InGa₃BAs₅ (R3m, rhombohedral) / PBEsol / D(E) averaged from about 0.2 eV below to about 0.2 eV above EF 0.035 states/eV per atom
NbMoSeTe₃ (P3m1, trigonal), +3% isotropic strain within the (0001) plane / HSE06 / D(E) averaged from about 0.2 eV below to about 0.2 eV above EF 0.160 states/eV per atom / spin polarization near EF -71.13 % / maximum spin magnetic moment on a single atom 0.706 μB
AuAg4 (R-3m), (10-11) surface, 9.9 Å film / HSE06 / D(E) averaged from about 0.2 eV below to about 0.2 eV above EF 0.252 states/eV per atom
L12 CrPt3 (Pm-3m), +1.5% biaxial strain in the (110) plane / BEEF-vdW / D(E) averaged from about 0.2 eV below to about 0.2 eV above EF 1.242 states/eV per atom / Fermi velocity averaged over the Fermi surface 3.128 10⁵ m/s / spin polarization near EF 54.64 % / maximum spin magnetic moment on a single atom 2.792 μB; vs measured: unstrained CrPt3 (Pm-3m): ordered moment 2.22 μB (for Cr, 300 K, ordered alloy)
Pd₂Al₃ (P6₃/mmc, hexagonal) / rMS-RPBEl / D(E) averaged from about 0.2 eV below to about 0.2 eV above EF 0.408 states/eV per atom
alpha-Ti (P63/mmc), -2.4% uniaxial strain along [1-100] / r2SCAN / D(E) averaged from about 0.2 eV below to about 0.2 eV above EF 0.967 states/eV per atom / Fermi velocity averaged over the Fermi surface 3.023 10⁵ m/s / isotropically averaged Drude plasma energy 3.905 eV / direction-averaged resistivity scaling figure of merit (ρ0λ) 11.87 10⁻¹⁶ Ω m² / energy difference ΔE with respect to the unstrained lattice 4.946 meV atom⁻¹ / uniaxial stress σ (positive in tension) -3.577 GPa; vs measured: unstrained Ti (P63/mmc): plasma energy 2.52 eV (Drude fit by eye to infrared optical constants)
Ba3Zn2Pb2Si2 (Cm) / PBEsol / D(E) averaged from about 0.2 eV below to about 0.2 eV above EF 0.300 states/eV per atom / G_VRH 28.65 GPa / Hill Young's modulus EH 70.09 GPa / Poisson's ratio (Voigt–Reuss–Hill average) 0.223 / longitudinal wave velocity of the polycrystalline aggregate 3.552 km/s / polycrystalline transverse sound velocity 2.120 km/s
Sc2AgGa3 (Pmm2) / r2SCAN / D(E) averaged from about 0.2 eV below to about 0.2 eV above EF 0.512 states/eV per atom